{"formula": "rhombohedral Al1 Mo1 O3", "sg": "#155", "xc": "r2SCAN+U", "net moment [μB per atom]": 0.60}
{"formula": "vacancy-ordered double perovskite cesium zirconium bromide", "sg": "#225", "xc": "r²SCAN", "density [g/cm³]": 4.18, "energy above competing phases [meV/atom]": -98, "cohesive energy [eV/atom]": 3.60}
{"formula": "tetragonal Ba1 Cu1 S4", "sg": "#83", "xc": "anisotropic Eliashberg theory in PBEsol", "superconducting temperature by anisotropic Eliashberg theory [K]": 0.0}
{"formula": "K3BiO4", "sg": "P2/c", "xc": "r²SCAN", "calculated band gap [eV]": 1.52}
{"formula": "AlB2-type titanium diboride", "sg": "#191", "xc": "PBEsol", "elastic constant C33 [GPa]": 472.6, "elastic constant C44 [GPa]": 275.1, "Poisson's ratio (Hill average)": 0.121, "longitudinal speed of sound in a polycrystal [km/s]": 11.66, "transverse speed of sound in a polycrystal [km/s]": 7.657, "elastic Debye temperature [K]": 1229, "experimental value": "C33 = 440 GPa (single crystal), C44 = 260 GPa (single crystal, dynamic resonance), Poisson's ratio = 0.1144 (ceramic, hot pressed, 98.9% TiB2, 1% void fraction), longitudinal speed of sound = 10930 m/s (ceramic, about 1% porous, ultrasonic), transverse speed of sound = 7.31 km/s (typical polycrystalline ceramic, density 4.48 g/cm3), Debye temperature = 1010 K"}
{"formula": "tetragonal Nb1 O8 Sc1 Si2", "sg": "#119", "xc": "PBEsol", "lattice constant a [Å]": 6.488, "lattice constant c [Å]": 5.916, "density [g/cm³]": 4.295, "mean distance to the nearest neighbour [Å]": 1.704, "mean distance from Si to its 4 nearest neighbours [Å]": 1.631}
{"formula": "tetragonal Al1 As2 B1", "sg": "#115", "xc": "GW (G0W0 from PBE)", "calculated band gap [eV]": 1.24}
{"formula": "monoclinic K1 Na1 O5 Ti2", "sg": "#8", "xc": "r2SCAN+rVV10", "density [g/cm³]": 3.02, "energy above competing phases [meV/atom]": 55, "cohesive energy [eV/atom]": 5.81}
{"formula": "HT-clinoenstatite magnesium metasilicate", "xc": "HSE06", "volume [Å³ per atom]": 10.8, "experimental value": "MgSiO3 (Pbca): volume = 10.42 Å³/atom (diffraction)"}
{"formula": "orthorhombic Al7 Co1 Ti4", "sg": "#44", "case": "ε_biax = -4.5% in the (001) plane, all other strains zero", "xc": "EAM (force field)", "energy relative to the unstrained cell [meV/atom]": 49.79, "mean in-plane stress, positive in tension [GPa]": -12.38}
{"formula": "rhombohedral As2 Cd1 K4", "sg": "#166", "xc": "PET-MAD-S 1.6 (machine-learned potential)", "volume [Å³ per atom]": 38.4, "experimental value": "volume = 38.42 Å³/atom (diffraction)"}
{"formula": "B11 TiAg", "sg": "#129", "case": "+3% (001) biaxial strain", "xc": "EAM (force field)", "energy relative to the unstrained cell [meV/atom]": 5.454, "mean in-plane stress, positive in tension [GPa]": 1.444}